Computed values

| Crystal | Space group | System | experiment | Functional | Remark | Theoretical energy band gap [eV] |
|---|---|---|---|---|---|---|
| trigonal RbPbTmBr6 | P312, no. 149 | - | - | HSE | 4f levels left out | 4.92 |
| Rb2TlTiI6 | P-1 | - | - | HSE | - | 2.35 |
| Zr3Co4As4 | Pm | - | - | HSE | - | 0.00 |
| rhombohedral Ge6PbSe8 | R-3, no. 148 | - | - | r²SCAN+rVV10 | - | 0.00 |
| Hg2MnZnS2Se2 | P1 | - | - | GW (G₀W₀@r²SCAN) | - | 1.15 |
| triclinic AgCuPu2O8 | P-1, no. 2 | - | - | HSE | - | 1.83 |
| trigonal ordered HfS0.5Se1.5 | P-3m1, no. 164 | - | HfS0.5Se1.5 (alloy, P-3m1): band gap = 1.35 eV (300 K, optical absorption edge) | r²SCAN+rVV10 | - | 0.84 |
| BaSi7P10 | P1 | -0.8% biaxial strain in the (001) plane | - | LMBJ | - | 1.15 |
| tetragonal Ba2ZnN2 | I4/mmm, no. 139 | - | - | HSE | - | 1.28 |
| cubic La6In2O | Fm-3m, no. 225 | - | - | r²SCAN+rVV10 | - | 0.00 |
| RbTaBr3 | P63/mmc | - | - | GGA-PBEsol | doubtful: a missing or small moment may come from starting with too little spin, or none | 0.00 |
| rhombohedral Cd2YSbO6 | R3, no. 146 | - | - | QSGW | - | 4.56 |
| TiV15O24 | P1 | - | - | HSE | - | 0.82 |
| orthorhombic Mg2CdO3 | Immm, no. 71 | - | - | HSE | - | 3.30 |
| tetragonal URh2Si2 | I4/mmm, no. 139 | - | - | HSEsol | - | 0.00 |
| RbPSe3 | P3121 | - | - | HSE | - | 1.92 |
| Cs2CdO2 | I4/mmm | on the lattice of Rb2CdO2 | - | HSE | - | 3.07 |
| orthorhombic Na2CdS2 | Ibam, no. 72 | - | - | HSE | - | 2.74 |
| GeSi5C6 | P3m1 | - | - | GW (G₀W₀@r²SCAN) | - | 2.67 |
| CaNiCoC2 | I-4m2 | - | - | r²SCAN | - | 0.00 |
| AuAlSn | C2/m | - | - | HSE | - | 0.00 |
| Ta2Pd4Cu3 | C2/m | - | - | GGA-PBEsol | - | 0.00 |
| C38-type MnAlGe | - | - | band gap = 0 eV (metallic, no gap) | r²SCAN | - | 0.00 |
| Rh5Pt4 | I4/mmm | -0.75% uniaxial strain along [110] | - | PBEsol+DMFT | - | 0.00 |
| CdCu | P4/mmm | - | - | GGA-PBEsol | - | 0.00 |
| triclinic Mn3Fe4V6O24 | P-1, no. 2 | - | - | r²SCAN+U | - | 1.44 |
| orthorhombic NaSc(BH4)4 | Cmcm, no. 63 | - | - | HSE | - | 6.39 |
| KNa2VO4 | - | thin (100)-oriented layer, about 14 Å thick (on the ordered crystal's own axes), with S for the outermost O | - | HSE12 | - | 3.56 |
| monoclinic CdAl4O7 | C2/c, no. 15 | - | - | DD-r²SCANH with spin-orbit coupling | - | 6.94 |
| tetragonal GdYCu2O2S2 | P4mm, no. 99 | - | - | HSE | - | 2.74 |
| monoclinic fergusonite-type HoNbO4 | - | - | band gap = 4.9 eV (monoclinic fergusonite, powder, 300 K, diffuse reflectance) | HSE | 4f levels left out | 5.23 |
| tetragonal TaTi6 | I4/mmm, no. 139 | - | - | HISS | - | 0.00 |